Computed values

| compound | space group | system | functional | remark | result | experiment |
|---|---|---|---|---|---|---|
| HgC3NH4Cl2 | P-1 | - | r2SCAN+rVV10 | - | elastic constant (C24) -5.5 GPa; elastic constant (C25) -0.7 GPa; elastic constant (C26) 0.8 GPa; elastic constant (C34) -1.8 GPa; elastic constant (C35) 2.1 GPa; elastic constant (C36) -0.6 GPa | - |
| MgPt<sub>2</sub>Ga | I4/mmm, no. 139 | - | r²SCAN | - | elastic constant (C11) 227 GPa; elastic constant (C12) 171 GPa; elastic constant (C13) 127 GPa; elastic constant (C33) 237 GPa; elastic constant (C44) 75.7 GPa; elastic constant (C66) 129 GPa | - |
| TaZn | Cmme, no. 67 | - | r²SCAN | - | width of hyperbolic range 0.00 eV; mean interband ε2 from 800 to 2500 nm 41 | - |
| RbLi2As | Pmmn | - | r2SCAN+rVV10 | - | energy above hull 0.0 meV/atom; cohesive energy 2.49 eV/atom; density 2.94 g/cm³ | - |
| Tb<sub>2</sub>Ni<sub>2</sub>Al | Immm, no. 71 | - | r²SCAN | - | plasma frequency 3.84 eV; rms Fermi velocity 4.33 ×10⁵ m/s; resistivity times mean free path 15.2 ×10⁻¹⁶ Ω m²; lowest plasma frequency 2.79 eV; highest plasma frequency 4.72 eV; resistivity times mean free path along best axis 11.6 ×10⁻¹⁶ Ω m² | - |
| Zr<sub>2</sub>NiGa<sub>2</sub> | C2/m, no. 12 | - | r²SCAN | - | formation energy -0.65 eV per atom | - |
| Y<sub>3</sub>O<sub>4</sub>Br | Cmcm, no. 63 | for T = 300 K | r²SCAN | - | lattice thermal conductivity within one 100 nm grain (a) 6.2 W/(m K); lattice thermal conductivity within one 100 nm grain (b) 2.8 W/(m K); lattice thermal conductivity within one 100 nm grain (c) 4.9 W/(m K) | - |
| Nb<sub>2</sub>Mo<sub>2</sub>S<sub>3</sub>Se<sub>5</sub> | P3m1, no. 156 | Te-for-Se substitution (TeSe) (site 2 of 5), 1 out of 15 | r2SCAN+SOC | - | density of states within about 0.4 eV of the Fermi level 0.416 states/eV per atom | - |
| Rh<sub>4</sub>Cu<sub>3</sub>Sb | I4/mmm, no. 139 | - | r²SCAN | - | unscreened plasma energy of free electrons 4.34 eV; least unscreened plasma energy over polarisations 4.24 eV; lowest plasmon 17.86 eV; plasmonic quality −ε1/ε2 at 633 nm 0.06; sunlight absorbed by an opaque piece 39 %; daylight through a 10 nm film 22 % | - |
| MnSn<sub>2</sub>NbO<sub>8</sub> | Cmmm, no. 65 | - | r2SCAN+U | - | density 6.13 g/cm³; formation energy with spin-orbit coupling -2.235 eV/atom | - |
| K<sub>2</sub>Ag<sub>2</sub>GeBr<sub>6</sub> | C2/m, no. 12 | - | r2SCAN+rVV10 | - | volume 31.1 Å³ per atom | - |
| Ta<sub>3</sub>Re<sub>3</sub>S<sub>11</sub>Cl | P1, no. 1 | closely spaced impurity pair | HSE12s | doubtful: the average over energy may be far from the value at the Fermi level itself, and can even change the other way | density of states within about 0.4 eV of the Fermi level 0.117 states/eV per atom | - |
| NbFePt<sub>14</sub> | P4/mmm, no. 123 | - | r²SCAN | - | mean Bader basin volume (Nb) 11.1 Å³; mean Bader basin volume (Fe) 9.4 Å³; mean Bader basin volume (Pt) 15.9 Å³ | - |
| ZnCo<sub>2</sub>Te<sub>4</sub> | Fd-3m, no. 227 | for T = 300 K | r²SCAN | - | median free path (heat carriers) 130 nm; median speed (heat carriers) 2.2 km/s; median lifetime (heat carriers) 54 ps | - |
| Sm3Au3Bi4 | I-43d | Au vacancy | HSE | 4f levels left out | transition level above valence band (0/-1) 0.00 eV; transition level below conduction band (0/-1) 0.77 eV | - |
| Hf3RhAu2Al3 | P-62m | - | r²SCAN | - | states at the Fermi level 0.40 per eV per atom | - |
| Ba<sub>3</sub>SrBr<sub>4</sub>I<sub>4</sub> | I4mm, no. 107 | - | GGA-PBEsol | - | mean electron effective mass 0.48 electron masses | - |
| Ti<sub>5</sub>FeZn<sub>4</sub> | P4/mmm, no. 123 | - | r²SCAN | - | site moments (Fe) 1.63 μB | - |
| CaGe<sub>3</sub>Te<sub>4</sub> | R3m, no. 160 | - | r2SCAN+rVV10 | - | bulk modulus 33 GPa | - |
| enargite-type Cu<sub>3</sub>SbS<sub>4</sub> | - | conduction electrons | r2SCAN with spin–orbit coupling | The undoped crystal's own electrons and holes change the coefficient by 10 μV/K or more up to 10¹⁹ per cm³ at 300 K, up to 10²⁰ at 600 K and up to 10²¹ at 900 K, and the second set's often at heavier doping and lower temperature too. Those values hang on the gap, and on giving electrons and holes the same relaxation time. r2SCAN usually makes a gap too narrow. HSE06 gives these bands a gap of 0.49 eV | Seebeck coefficient at 600 K (doping 1e+18 per cm³) -46 μV/K; Seebeck coefficient at 600 K (doping 1e+19 per cm³) -56 μV/K; Seebeck coefficient at 600 K (doping 1e+20 per cm³) -128 μV/K; Seebeck coefficient at 600 K (doping 1e+21 per cm³) -97 μV/K | - |
| RbZn<sub>4</sub>P<sub>3</sub> | P4/mmm, no. 123 | free holes | HSE06 with spin–orbit coupling | - | Seebeck coefficient at 900 K (doping 1e+18 per cm³) 471 μV/K; Seebeck coefficient at 900 K (doping 1e+19 per cm³) 511 μV/K; Seebeck coefficient at 900 K (doping 1e+20 per cm³) 317 μV/K; Seebeck coefficient at 900 K (doping 1e+21 per cm³) 133 μV/K | - |
| Ba<sub>3</sub>Mg<sub>6</sub>Pt<sub>3</sub>Ag<sub>2</sub>Au | Fmm2, no. 42 | under biaxial strain of -3% in the (010) plane | PET-OMAD-S (machine-learned potential) | - | volume 23.0 Å³ per atom | - |
| BaIn | I4/mmm, no. 139 | - | GGA-PBEsol | - | formation energy -0.47 eV per atom | - |
| epsilon-iron monosilicide | P2<sub>1</sub>3, no. 198 | - | r²SCAN | - | formation energy -0.28 eV per atom | formation enthalpy = -80.4 kJ/mol (298 K) |
| orthorhombic distrontium silicide | - | N-for-Si substitution (NSi) | r2SCAN with HSE06 band edges | - | unpaired electrons (charge +1) 0.00; unpaired electrons (charge 0) 1 | - |
| CdTiAl<sub>2</sub> | P4/mmm, no. 123 | - | r²SCAN | - | bulk modulus 106 GPa | - |
| Tl<sub>5</sub>CrBr<sub>8</sub> | Cmmm, no. 65 | - | r2SCAN+U+rVV10 | - | mean electron effective mass 35.00 electron masses | - |
| Mg<sub>3</sub>TeSe<sub>2</sub> | Cc, no. 9 | - | HSE | - | calculated band gap 3.25 eV | - |
| MgCdZn<sub>5</sub>O<sub>7</sub> | R3m, no. 160 | at a pressure of 2.5 GPa | r²SCAN | - | volume 12.2 Å³ per atom | - |
| Zr<sub>2</sub>O<sub>3</sub> (zirconium sesquioxide) | P-4m2, no. 115 | (111) surface | r²SCAN | - | surface energy 1.85 J/m² | - |
| ZnTe (zinc telluride) | P-3m1, no. 164 | - | rev-vdW-DF2 | - | lowest optical phonon at the zone centre (negative if imaginary) 30.32 cm⁻¹; mean lattice thermal conductivity at 300 K 4.241 W/(m K); lattice thermal conductivity across the c axis at 300 K 5.893 W/(m K); lattice thermal conductivity along the c axis at 300 K 0.937 W/(m K); mean lattice thermal conductivity at 300 K with a single isotope of each element 4.300 W/(m K) | ZnTe (F-43m): thermal conductivity = 13.21 W/(m K) (295 K, photopyroelectric diffusivity and effusivity), thermal conductivity = 18 W/(m K) (300 K) |
| InGa<sub>2</sub>PAs<sub>2</sub> | P3m1, no. 156 | - | GGA-PBEsol | - | lowest optical phonon at the zone centre (negative if imaginary) 43.57 cm⁻¹; mean lattice thermal conductivity at 300 K 15.75 W/(m K); lattice thermal conductivity across the c axis at 300 K 17.09 W/(m K); lattice thermal conductivity along the c axis at 300 K 13.06 W/(m K); mean lattice thermal conductivity at 300 K with a single isotope of each element 15.90 W/(m K) | - |